Calculated properties

We ran r²SCAN on BaPdIn3 intermetallic (space group Cmcm, #63) and found that its energy above the convex hull is 2 meV per atom, its cohesive energy is 3.30 eV atom⁻¹, its N(E_F) is 0.36 per eV per atom, its γ_bare is 4.25 mJ/(mol K²) and its ρ_calc is 7.21 g/cc. We ran r²SCAN on Ba2Sr2Ag3 intermetallic (space group C2/m, #12) and found that its energy above the convex hull is 74 meV per atom, its cohesive energy is 2.49 eV atom⁻¹, its N(E_F) is 0.71 per eV per atom, its γ_bare is 11.76 mJ/(mol K²) and its ρ_calc is 4.44 g/cc. We ran r²SCAN on iron gallium antimonide (Fe4GaSb12) (space group Im-3, #204) and found that its energy above the convex hull is 103 meV per atom, its cohesive energy is 2.99 eV atom⁻¹, its N(E_F) is 0.25 per eV per atom, its γ_bare is 9.9 mJ/(mol K²), its ρ_calc is 7.44 g/cc and its ΔE_f with SOC is 0.075 eV atom⁻¹. We ran r²SCAN on yttrium sulfide (Y3S4) (space group I4/mmm, #139) and found that its energy above the convex hull is 37 meV per atom, its cohesive energy is 5.80 eV atom⁻¹, its N(E_F) is 0.23 per eV per atom, its γ_bare is 3.85 mJ/(mol K²) and its ρ_calc is 3.95 g/cc. When yttrium rhodium germanide (YRh2Ge2) (space group I4/mmm, #139) is calculated with r²SCAN, the energy above the convex hull is 0.0 meV per atom, the cohesive energy is 5.51 eV atom⁻¹, the N(E_F) is 0.48 per eV per atom, the γ_bare is 5.65 mJ/(mol K²) and the ρ_calc is 8.40 g/cc. We ran r²SCAN+rVV10 on Bi2Ge3Te6 (space group R3m) and found that its energy above the convex hull is 58 meV per atom, its cohesive energy is 3.05 eV atom⁻¹, its N(E_F) is 0.10 per eV per atom, its γ_bare is 2.4 mJ/(mol K²), its ρ_calc is 6.93 g/cc and its ΔE_f with SOC is -0.088 eV atom⁻¹. When it is measured, the density is 7.15 g/cm³ (directly measured density). When Bi2Ge3Te6 (R-3m) is measured, the formation enthalpy is -0.22 eV/atom. When scandium gold phosphide (ScAuP2) (space group P4/nmm, #129) is calculated with r²SCAN, the energy above the convex hull is 311 meV per atom, the cohesive energy is 4.17 eV atom⁻¹, the N(E_F) is 0.31 per eV per atom, the γ_bare is 2.92 mJ/(mol K²), the ρ_calc is 7.37 g/cc and the ΔE_f with SOC is -0.621 eV atom⁻¹. When vanadium molybdenum phosphide (VMoP) (space group Pnma, #62) is calculated with r²SCAN, the energy above the convex hull is 32 meV per atom, the cohesive energy is 5.21 eV atom⁻¹, the N(E_F) is 0.82 per eV per atom, the γ_bare is 5.82 mJ/(mol K²) and the ρ_calc is 7.46 g/cc. When Y2Rh2Zn15 intermetallic (space group R-3m, #166) is calculated with r²SCAN, the energy above the convex hull is 30 meV per atom, the cohesive energy is 2.52 eV atom⁻¹, the N(E_F) is 0.27 per eV per atom, the γ_bare is 12.3 mJ/(mol K²) and the ρ_calc is 7.76 g/cc. We ran r²SCAN on L12 Co3Pd and found that its energy above the convex hull is 56 meV per atom, its cohesive energy is 4.52 eV atom⁻¹, its N(E_F) is 0.73 per eV per atom, its γ_bare is 6.88 mJ/(mol K²) and its ρ_calc is 9.79 g/cc. When hafnium titanium boride (Hf2TiB2) (space group Immm, #71) is calculated with r²SCAN, the energy above the convex hull is 74 meV per atom, the cohesive energy is 6.56 eV atom⁻¹, the N(E_F) is 0.34 per eV per atom, the γ_bare is 4.00 mJ/(mol K²), the ρ_calc is 10.24 g/cc and the ΔE_f with SOC is -0.606 eV atom⁻¹. We ran r²SCAN+U on strontium molybdenum trioxide (SrMoO3) (space group P4/mmm, #123) and found that its energy above the convex hull is 30 meV per atom, its N(E_F) is 0.14 per eV per atom, its γ_bare is 1.65 mJ/(mol K²) and its ρ_calc is 5.97 g/cc. In the lab, SrMoO3 (Imma) shows a Sommerfeld coefficient of 7.9 mJ/(mol K²) (roughly, from the heat capacity, on single crystals). In the lab, SrMoO3 (cubic perovskite, Pm-3m) shows a density of 6.127 g/cm³ (theoretical density). When Ti2CBr2 (space group R-3m, #166) is calculated with r²SCAN+rVV10, the energy above the convex hull is 0.0 meV per atom, the cohesive energy is 5.38 eV atom⁻¹, the N(E_F) is 0.24 per eV per atom, the γ_bare is 2.85 mJ/(mol K²) and the ρ_calc is 5.16 g/cc. We ran r²SCAN+rVV10 on Sr2NiPt (space group R3m) and found that its energy above the convex hull is 56 meV per atom, its cohesive energy is 4.18 eV atom⁻¹, its N(E_F) is 0.37 per eV per atom, its γ_bare is 3.44 mJ/(mol K²), its ρ_calc is 5.87 g/cc and its ΔE_f with SOC is -0.435 eV atom⁻¹. We ran r²SCAN on Ac3NpN4 (space group Pmn21) and found that its energy above the convex hull is 3 meV per atom, its cohesive energy is 5.62 eV atom⁻¹, its N(E_F) is 0.13 per eV per atom, its γ_bare is 2.48 mJ/(mol K²), its ρ_calc is 8.70 g/cc and its ΔE_f with SOC is -1.358 eV atom⁻¹. We ran r²SCAN on Y2RuGa3 intermetallic (space group P6_3/mmc, #194) and found that its energy above the convex hull is 0.0 meV per atom, its cohesive energy is 4.55 eV atom⁻¹, its N(E_F) is 0.37 per eV per atom, its γ_bare is 5.22 mJ/(mol K²) and its ρ_calc is 7.28 g/cc. We ran r²SCAN on Ti2PdPtCu2In2 (space group P-4m2) and found that its energy above the convex hull is 33 meV per atom, its cohesive energy is 4.43 eV atom⁻¹, its N(E_F) is 0.47 per eV per atom, its γ_bare is 8.96 mJ/(mol K²), its ρ_calc is 9.93 g/cc and its ΔE_f with SOC is -0.464 eV atom⁻¹. We ran r²SCAN on Ir2CrAl (space group I4/mmm) and found that its energy above the convex hull is 23 meV per atom, its cohesive energy is 5.95 eV atom⁻¹, its N(E_F) is 0.40 per eV per atom, its γ_bare is 3.76 mJ/(mol K²), its ρ_calc is 14.1 g/cc and its ΔE_f with SOC is -0.603 eV atom⁻¹. We ran r²SCAN+rVV10 on Sr3Bi4 (space group Cmcm) and found that its energy above the convex hull is 29 meV per atom, its cohesive energy is 3.16 eV atom⁻¹, its N(E_F) is 0.27 per eV per atom, its γ_bare is 4.55 mJ/(mol K²), its ρ_calc is 7.35 g/cc and its ΔE_f with SOC is -0.868 eV atom⁻¹. We ran r²SCAN on Y2CoPtAl4 intermetallic (space group Amm2, #38) and found that its energy above the convex hull is 45 meV per atom, its cohesive energy is 4.90 eV atom⁻¹, its N(E_F) is 0.59 per eV per atom, its γ_bare is 11.12 mJ/(mol K²), its ρ_calc is 6.06 g/cc and its ΔE_f with SOC is -0.774 eV atom⁻¹. When Rh2CoGa intermetallic (space group P4/mmm, #123) is calculated with r²SCAN, the energy above the convex hull is 5 meV per atom, the cohesive energy is 5.00 eV atom⁻¹, the N(E_F) is 0.53 per eV per atom, the γ_bare is 4.96 mJ/(mol K²) and the ρ_calc is 10.45 g/cc. When La8In intermetallic (space group C2/m, #12) is calculated with r²SCAN, the energy above the convex hull is 35 meV per atom, the cohesive energy is 3.90 eV atom⁻¹, the N(E_F) is 1.32 per eV per atom, the γ_bare is 28.08 mJ/(mol K²) and the ρ_calc is 6.47 g/cc. When lanthanum manganese palladium germanide (La2MnPd4Ge3) (space group P-4m2, #115) is calculated with r²SCAN, the energy above the convex hull is 40 meV per atom, the cohesive energy is 4.74 eV atom⁻¹, the N(E_F) is 0.46 per eV per atom, the γ_bare is 10.7 mJ/(mol K²) and the ρ_calc is 8.29 g/cc. When sodium calcium bismuth fluoride (Na2CaBiF8) (space group Pmmm, #47) is calculated with r²SCAN, the energy above the convex hull is 77 meV per atom, the cohesive energy is 4.10 eV atom⁻¹, the N(E_F) is 0.21 per eV per atom, the γ_bare is 5.9 mJ/(mol K²), the ρ_calc is 4.59 g/cc and the ΔE_f with SOC is -2.918 eV atom⁻¹.